DFT results

We ran r²SCAN on Ti$_{3}$Rh$_{5}$Pd (#193) and found that its real part ε$_{1}$ of the complex permittivity for 633 nm light is 16 and its imaginary relative permittivity (2nk) at 633 nm is 45.
We ran r²SCAN on BaAu$_{6}$Al (#166) and found that its avg. Bader vol. (Ba) is 25.5 Å³, its avg. Bader vol. (Au) is 24.7 Å³ and its avg. Bader vol. (Al) is 6.4 Å³.
We ran r²SCAN+rVV10 on amorphous In79Zn11Al10 oxide (remark: a learned potential made the glass) and found that its specific mass is 6.51 g/cm³.
We ran r²SCAN+rVV10 with HSE06 band edges on a Sb vacancy in chalcopyrite MgGeSb$_{2}$ and found that its number of unpaired electrons in the -1 charge state is 0.00 and its number of unpaired electrons in the -2 charge state is 1.
We ran r²SCAN on VIr$_{2}$Pt (#123) and found that its V 3d contribution to N(E$_{F}$) in states per eV per V atom is 1.22, its Ir 5d contribution to N(E$_{F}$) in states per eV per Ir atom is 0.52 and its Pt 5d contribution to N(E$_{F}$) in states per eV per Pt atom is 0.32.
When BaSrRuO$_{4}$ (#107) is calculated with r²SCAN, the calculated band gap E$_{g}$ is 0.00 eV.
When NbSiP (#139) is calculated with r²SCAN, the Nb 4d contribution to N(E$_{F}$) in states per eV per Nb atom is 0.79, the Si 3p contribution to N(E$_{F}$) in states per eV per Si atom is 0.089 and the P 3p contribution to N(E$_{F}$) in states per eV per P atom is 0.10.
When 36H-SiC (P3m1) (+1.5% uniaxial strain along [0001]) is calculated with HSE06, the calculated min. direct gap is 3.932 eV, the total energy per atom referenced to zero strain is 4.022 meV/atom and the uniaxial tensile stress (negative in compression) is 8.289 GPa. When unstrained SiC (3C, F-43m) is measured, the smallest direct gap is 6.0 eV (298 K).
When Fe3Zn5 (Cmmm) is calculated with r²SCAN, the largest atomic magnetic moment is 2.69 μB, the J$_{s}$ is 0.83 T, the magnitude of the spin polarization at the Fermi level is 12 % and the energy change from FM to the most stable non-FM ordering is 33 meV per magnetic atom.
When Mn$_{2}$CrGeS$_{6}$ (#146) (evaluated at temperature T = 600 K) is calculated with r²SCAN, the frequency at 50% cumulative lattice thermal conductivity is 57 1/cm and the frequency at 90% cumulative lattice thermal conductivity is 147 1/cm.
We ran r²SCAN+U on LiGaUBr$_{6}$ (#163) and found that its absolute value of eQV_zz/h at the gallium nucleus is 2.64 MHz, its frequency of the uppermost Ga NQR line is 1.35 MHz, its V$_{zz}$ at the Br nucleus is 10.4 ×10²¹ V/m², its η$_{Q}$(Br) is 0.98, its absolute value of eQV_zz/h at the bromine nucleus is 77.3 MHz and its frequency of the uppermost Br NQR line is 44.5 MHz.
We ran HSE06 on InBi$_{3}$STe$_{5}$ (#8) and found that its calculated min. direct gap is 1.460 eV and its harmonic average of the effective mass of holes over crystal directions is 0.686 m₀.
We ran r²SCAN on FePS$_{3}$ (iron phosphorus trisulfide) (#12) and found that its μ$_{spin}$(Fe) is 3.44 μB. In experiments on it, the ordered moment is 4.52 μB (monoclinic layered, single crystal, for Fe, 2 K, single-crystal neutron diffraction).
We ran r²SCAN on the (10-11) surface of HfRh4Al3 (R-3m) (ending in Al over Rh and Al) and found that its work function Φ is 4.25 eV.
When Ag2AuGe (F-43m) is calculated with r²SCAN, the DOS(E$_{F}$) (with SOC) is 0.19 per eV per atom.
We ran r²SCAN on VH$_{2}$ (vanadium dihydride) (#139) and found that its elastic stiffness constant C$_{11}$ is 257 GPa, its elastic stiffness constant C$_{12}$ is 70.7 GPa, its elastic stiffness constant C$_{13}$ is 54.0 GPa, its elastic stiffness constant C$_{33}$ is 243 GPa, its elastic stiffness constant C$_{44}$ is 46.0 GPa and its elastic stiffness constant C$_{66}$ is 56.1 GPa.